{"formula": "ZnIn4Ga", "sg": "I422", "xc": "DFT-r2SCAN", "ε_2 at 0.5 eV excluding the intraband (Drude) term": 279, "ε_2 at 0.75 eV excluding the intraband (Drude) term": 127, "ε_2 at 1 eV excluding the intraband (Drude) term": 69, "ε_2 at 1.25 eV excluding the intraband (Drude) term": 49, "ε_2 at 1.5 eV excluding the intraband (Drude) term": 35, "ε_2 at 2 eV excluding the intraband (Drude) term": 17}
{"formula": "FeTi2O2(PO4)2", "sg": "P21/c", "xc": "r2SCAN+U", "Fe RMS displacement per axis at 298 K [Å]": 0.081, "Ti RMS displacement per axis at 298 K [Å]": 0.072, "P RMS displacement per axis at 298 K [Å]": 0.069, "O RMS displacement per axis at 298 K [Å]": 0.095}
{"formula": "ordered ZrI0.5Cl2.5", "sg": "Amm2", "xc": "r2SCAN+rVV10 shifted to the HSE06 gap", "refractive index at 589 nm for light polarized along a": 0.68, "refractive index n along [010] at λ = 589 nm": 1.94, "refractive index along the c axis at 589 nm": 2.07}
{"formula": "beta-Ga2O3", "sg": "C2/m", "case": "vacancy of Ga next to a vacancy of O", "xc": "DFT-HSE06", "remark": "a lower state of v_Ga–v_O(+2) may be missing; v_Ga–v_O can rearrange into a lower defect; v_Ga(+2) can rearrange into a lower defect; the host may rearrange around v_Ga(+2); v_Ga can rearrange into a lower defect", "pair binding energy for Fermi level at the host's own trapped hole's level (> 0 is attractive) [eV]": 0.56}
{"formula": "MgMnSi2O6", "sg": "C2/c", "case": "at 300 K", "xc": "r2SCAN+U", "median phonon mean free path for heat conduction [nm]": 12, "median v_g (heat carriers) [km s⁻¹]": 3.5, "κ-weighted median phonon relaxation time [ps]": 3.2}
{"formula": "BaSrBi2O2Te3", "sg": "Cm", "xc": "DFT-r2SCAN", "remark": "without LO-TO splitting", "top zone-centre optical mode [1/cm]": 511}
{"formula": "YPd6Si4", "sg": "P-6m2", "xc": "DFT-r2SCAN", "ħω_p (intraband, unscreened) [eV]": 3.27, "smallest eigenvalue of the unscreened plasma frequency tensor [eV]": 3.07, "lowest-energy plasmon [eV]": 17.90, "α_s (opaque sample) [%]": 45, "visible light transmittance of a 10 nm film [%]": 30, "hyperbolic bandwidth [eV]": 0.00}
{"formula": "doubly ordered perovskite NaYNiWO6", "xc": "r2SCAN+U and HSE06", "frequency ω of the strongest infrared-active mode [1/cm]": 375, "I_IR of the strongest band [km/mol]": 793, "sum of IR intensities [km/mol]": 9279, "highest LO frequency of the IR-active modes [1/cm]": 893}
{"formula": "Nd3NiGaSe7", "sg": "P63", "xc": "DFT-r2SCAN", "total moment (4f moments not included) [μB per formula unit]": 0.00}
{"formula": "post-perovskite calcium iridate", "xc": "vdW-DF3-opt2", "lattice parameter a [Å]": 3.183, "unit-cell parameter b [Å]": 9.730, "c-axis lattice parameter [Å]": 7.285, "experimental value": "a = 3.136, b = 9.883, c = 7.299 Å (293 K, diffraction, on the paper's own axes)"}
{"formula": "ScCuSi", "sg": "P-62m", "case": "conduction electrons", "xc": "r2SCAN + spin-orbit coupling", "remark": "The undoped crystal's own electrons and holes change the coefficient by 10 μV/K or more up to 10²¹ per cm³ at 300 K, up to 10²¹ at 600 K and up to 10²¹ at 900 K, and the second set's often at heavier doping and lower temperature too. Those values hang on the overlap, and on giving electrons and holes the same relaxation time. r2SCAN can close a real gap. HSE06 gives these bands no gap", "(S²σ/τ)_max at T = 300 K [×10¹⁰ W/(m K² s)]": 0.66, "(S²σ/τ)_max at T = 600 K [×10¹⁰ W/(m K² s)]": 1.1, "(S²σ/τ)_max at T = 900 K [×10¹⁰ W/(m K² s)]": 0.68}
{"formula": "ScNbCr4", "sg": "F-43m", "xc": "DFT-r2SCAN", "rigidity modulus [GPa]": 60.7, "Young's modulus [GPa]": 134, "Poisson ratio (ν)": 0.11, "density [g/cm³]": 6.41, "universal anisotropy index A^U": 0.06}
{"formula": "Ti5Mo (001) surface", "sg": "P-1", "case": "6.6 Å film", "xc": "r2SCAN+SOC", "work function φ [eV]": 4.3}
{"formula": "Zr3Zn3C", "sg": "Fd-3m", "xc": "DFT-r2SCAN", "intraband plasma frequency [eV]": 1.62, "rms Fermi velocity ⟨v_F²⟩^(1/2) [×10⁵ m/s]": 1.43, "ρ_0λ product [×10⁻¹⁶ Ω m²]": 30.5}
{"formula": "CaLaCuGa", "sg": "F-43m", "xc": "DFT-PBEsol", "elastic stiffness constant C44 [GPa]": 33.60, "direction-averaged Drude plasma frequency [eV]": 4.400, "ρ × λ (directional average) [10⁻¹⁶ Ω m²]": 12.96, "Poisson's ratio (Voigt–Reuss–Hill average)": 0.287, "longitudinal sound velocity v_l (polycrystalline) [km s⁻¹]": 3.999, "aggregate shear-wave velocity V_S [km s⁻¹]": 2.184}
{"formula": "Zr3Ta2Al", "sg": "Cmmm", "xc": "DFT-HSE06", "cell volume per atom [A^3/atom]": 20}
{"formula": "PbUNbO6", "sg": "P-31c", "xc": "r2SCAN+U", "μ_0M_s [T]": 0.083}
{"formula": "In2Ga2BAs5", "sg": "I-4m2", "xc": "DFT-HSE06", "calculated E_gap [eV]": 0.6}
{"formula": "BaTeO3", "sg": "P21/m", "xc": "DFT-r2SCAN", "elastic constant C46 [GPa]": 8.5}
{"formula": "rutile SnO2", "sg": "P42/mnm", "case": "Nb on Sn's site", "xc": "DFT-HSE06", "remark": "further charges may be stable", "(+1/0) level relative to the valence band maximum [eV]": 2.82, "(+1/0) level's depth below the conduction band minimum [eV]": 0.03}
{"formula": "K3LuBr6", "sg": "R3", "xc": "DFT-r2SCAN", "conduction-band effective mass [m_e]": 0.39}
{"formula": "Sc3Cu2Al", "sg": "P4/mmm", "xc": "DFT-r2SCAN", "E_form [eV per atom]": -0.4}
{"formula": "Sc3GaO", "sg": "Pm-3m", "case": "on the lattice of Sc3AlO", "xc": "PET-OMAD-S (machine-learned potential)", "remark": "without LO-TO splitting", "top zone-centre optical mode [1/cm]": 520}
{"formula": "TiFe6Ge6", "sg": "P6/mmm", "xc": "DFT-r2SCAN", "magnetic moment per atom [μB per atom]": 0.0}